Simulation summary

compound  space group  case  method  remark  result  experiment
aluminum nitride  -  Zn-S pair (Zn_Al–S_N)  PBE0  -  transition level above valence band (+1/0) 0.70 eV  -
C20H12CuN2O4  C2/c  -  r2SCAN+rVV10  -  site moments (N) 0.05 μB; site moments (Cu) 0.64 μB  -
Ti2AuGa  Cmmm  -  r²SCAN  -  sizes of spin moments (with spin-orbit coupling, Ti) 0.70 μB  -
Ti6Sn2ON  C2/m  -  r²SCAN  -  volume 14.8 Å³/atom  -
Na2Lu3(TeO3)4I3  P2/c  -  r²SCAN  -  volume 17.8 Å³/atom  -
MnPdAu  Cm  -  r²SCAN  -  elastic constant (C44) 80.6 GPa; elastic constant (C55) 45.8 GPa; elastic constant (C66) 79.2 GPa; elastic constant (C15) -0.1 GPa; elastic constant (C25) 1.3 GPa; elastic constant (C35) 1.6 GPa  -
PbLuCuS3  Cmcm  -  r2SCAN shifted to the HSE06 gap  -  computed onset above band gap 0.36 eV; onset of direct absorption at 10 per μm 3.18 eV; direct absorption at 589 nm 0.00 per μm; efficiency of an ideal solar cell 0.5 μm thick by direct absorption 7.6 %  -
crystalline ReRu on amorphous HfO2 with 2 O/nm² between them  -  -  r2SCAN with HSE06 band edges  a learned potential made the glass; doubtful  hole barrier 3.398 eV  -
RbMo3Te3  P63/m  -  r2SCAN+rVV10  metallic, and in good metals electrons carry most of the heat  bulk over shear modulus 1.62; longitudinal sound speed 3.08 km/s; transverse sound speed 1.79 km/s; mean sound speed 1.99 km/s; Debye temperature 196 K; minimum lattice thermal conductivity 0.41 W/(m K)  -
NaMoO2  R-3m  -  r2SCAN+U  -  density 5.35 g/cm³; energy above competing phases -82 meV/atom  -
KTlGeSeS2  P-1  -  r2SCAN+rVV10 shifted to the HSE06 gap  -  refractive index at long wavelengths 2.38; electronic permittivity 5.65; refractive index at 589 nm 2.57; birefringence at long wavelengths 0.233; birefringence at 589 nm 0.296; onset of direct absorption at 1 per μm 2.76 eV  -
ZnGa2Se4  P-42m  at 300 K  r²SCAN  -  frequency below which heat is carried in 100 nm grains (50%) 57 cm-1; frequency below which heat is carried in 100 nm grains (90%) 120 cm-1  -
Mn2HfWO8  Cmmm  -  r2SCAN+U  -  mean electron mass 1.30 m_e  -
NbMoB  Cmcm  -  RPBE  -  adsorption energy of O by RPBE -1.73 eV  -
AlSiCN  Pmn21  -  r2SCAN+rVV10  -  density 3.25 g/cm³; energy above competing phases 53 meV/atom; cohesive energy 6.21 eV/atom  -
NiPtSb  P21/m  -  r²SCAN  -  unscreened plasma energy of free electrons 5.40 eV; least unscreened plasma energy over polarisations 4.63 eV; lowest plasmon 16.79 eV; plasmonic quality −ε1/ε2 at 633 nm 0.02; sunlight absorbed by an opaque piece 43 %; daylight through a 10 nm film 26 %  -
SrRh2O6  P-31m  (10-10) surface, ending in half a plane of SrO2 over Rh  r²SCAN  -  tensile surface stress averaged over directions -1.0 N/m  -
orthorhombic YFeO3  Pnma  -  r2SCAN+U  without LO-TO splitting  top optical phonon 649 cm-1  -
BaHgPaBr6  P-31c  -  r2SCAN+rVV10 shifted to the HSE06 gap  -  refractive index at long wavelengths 1.78; electronic permittivity 3.17; refractive index at 589 nm 1.82; birefringence at long wavelengths 0.023; birefringence at 589 nm 0.025; Abbe number 24  -
Rb2W2O7  P21/c  -  r²SCAN  -  strongest infrared line 732 cm-1; strongest infrared line's intensity 3102 km/mol; total infrared intensity 11809 km/mol; highest polar longitudinal frequency 921 cm-1  -
AgVI3  R3c  -  r2SCAN+U+rVV10  -  largest atomic moment 2.70 μB; magnetisation 0.23 T; lead of parallel spins over the best other order 1 meV per magnetic atom  -
CePd2Ga2  P4/nmm  -  r²SCAN  -  mean Bader basin volume (Ce) 21.4 Å³; mean Bader basin volume (Pd) 21.6 Å³; mean Bader basin volume (Ga) 15.9 Å³  -
CsCl-type MnPd  -  +5.4% shear, axes [110] and [001]  MACE-MPA-0 (machine-learned potential)  not the ground state  energy relative to the unstrained cell 12.39 meV/atom; shear stress 4.846 GPa  -
tungsten telluride  R3m  -  HSE06  -  computed band gap 1.37 eV  WTe2 (Pmn21): band gap 0.07 eV (nanostructure, 1 layer, micro-focus laser ARPES at 30-40 K)
Sc4Co3Pt  Pmmm  -  r²SCAN  -  states at Fermi level with spin-orbit coupling 0.34 per eV per atom; cohesive energy with spin-orbit coupling 4.96 eV/atom  -
CoPt7Si2  I4/mmm  -  GGA-PBEsol  -  volume 14.9 Å³/atom  -
C10H14MnN4O8  P-1  -  r2SCAN+rVV10  -  energy of formation -0.55 eV/atom  -
Na3Cu(NO3)4  R-3  (0001) face, a different cut  r2SCAN+U+rVV10  may be polar  surface energy 0.82 J/m2  -
Sr2CaS3  P-3m1  -  r2SCAN + spin-orbit coupling  -  valence split off energy 0.10 eV; valence spin splitting 0.00 meV; valence spin splitting coefficient α 0.00 eV Å; conduction spin splitting 0.00 meV; conduction spin splitting coefficient α 0.00 eV Å  -
Sr3LaP3  P213  electron carriers  HSE06 + spin-orbit coupling  -  highest power factor over relaxation time (300 K) 12 ×10¹⁰ W/(m K² s); highest power factor over relaxation time (600 K) 27 ×10¹⁰ W/(m K² s); highest power factor over relaxation time (900 K) 33 ×10¹⁰ W/(m K² s)  -
Janus SnSeS  P3m1  -  r²SCAN  -  powder d 13.2 pm/V; largest d with pump and harmonic polarised alike 17.6 pm/V; Miller ratio 0.040 pm/V  -
Pd20Te7  R-3  -  r²SCAN  -  states at the Fermi level 0.47 per eV per atom  -